AgZrPd2 (space group P6_3/mmc, #194)
functional: DFT (r2SCAN)
average volume per atom: 17.9 A^3/atom

BeAl6O10 (space group P2_1/c, #14)
functional: HSE06+D3
average volume per atom: 8.4 A^3/atom

Li3MgPd4Zn4 (space group Cm, #8)
functional: DFT-PBEsol
average volume per atom: 13.8 A^3/atom

MoPd (space group R-3m)
functional: OFR2
average volume per atom: 14.9 A^3/atom

PtCu2Au (space group Pmmm, #47)
functional: DFT (r2SCAN)
average volume per atom: 14.0 A^3/atom

FeNi3Zn2 (space group P4/mmm)
functional: DFT (r2SCAN)
average volume per atom: 11.5 A^3/atom

RaCrAsO (space group P4/nmm, #129)
functional: r²SCAN+rVV10
average volume per atom: 24.3 A^3/atom

CsRhUS3 (space group Cmcm)
functional: r²SCAN+rVV10
average volume per atom: 24.8 A^3/atom

Ba3LaMg4 (space group P4/mmm)
functional: DFT (r2SCAN)
average volume per atom: 39.1 A^3/atom

C2H8Br3CdN (space group P2_1/c, #14)
functional: r²SCAN+rVV10
average volume per atom: 13.6 A^3/atom

CaTeO3 (space group P2_1/c, #14)
functional: DFT-PBEsol
average volume per atom: 15.0 A^3/atom
measured: CaTeO3 (P-1): volume = 16.45 Å³/atom (275 K, diffraction)

Sr2Cu(HSeO3)2(SeO3)2 (space group P-1)
functional: DFT (r2SCAN)
average volume per atom: 14.3 A^3/atom

CaPd6Al12 (space group R-3m, #166)
functional: DFT (r2SCAN)
average volume per atom: 17.0 A^3/atom

ZrHg2Sb (space group I-4m2, #119), -2.4% (001) biaxial strain
functional: PET-MAD-S 1.6 (machine-learned potential)
average volume per atom: 21.6 A^3/atom

ordered In0.6Al0.4P0.6As0.4 (space group R3m, #160), pressure: 3 GPa
functional: PET-MAD-S 1.6 (machine-learned potential)
average volume per atom: 23.6 A^3/atom

CsCu3Te3 (space group Pm-3n)
functional: DFT (r2SCAN)
average volume per atom: 27.6 A^3/atom

Sr2Ta2O7 (space group C2/m, #12)
functional: DFT (r2SCAN)
average volume per atom: 17.9 A^3/atom
measured: Sr2Ta2O7 (Cmc21): volume = 13.84 Å³/atom (diffraction)

SrLa4Al4TiO15 (space group Cmmm, #65)
functional: DFT (r2SCAN)
average volume per atom: 11.1 A^3/atom

As4O6 (space group P6_3/mmc, #194)
functional: r²SCAN+rVV10
average volume per atom: 18.1 A^3/atom
measured: As4O6 (P21/c): volume = 16.34 Å³/atom (298 K, diffraction)

Y4CdAuZn2 (space group Pmm2), +1.5% biaxial strain in the (100) plane
functional: DFT (r2SCAN)
average volume per atom: 23.9 A^3/atom

SnAg4In3 (space group P-6m2, #187)
functional: r²SCAN+SOC
average volume per atom: 21.5 A^3/atom

GaNBr (space group C2/m, #12)
functional: r²SCAN+rVV10
average volume per atom: 29.1 A^3/atom

YbCN3H3 (space group P6_3/m, #176)
functional: DFT (r2SCAN)
average volume per atom: 10.1 A^3/atom
measured: volume = 9.99 Å³/atom (293 K, diffraction)

Cs2Co2PtSe4 (space group Fmmm, #69)
functional: r²SCAN+rVV10
average volume per atom: 26.8 A^3/atom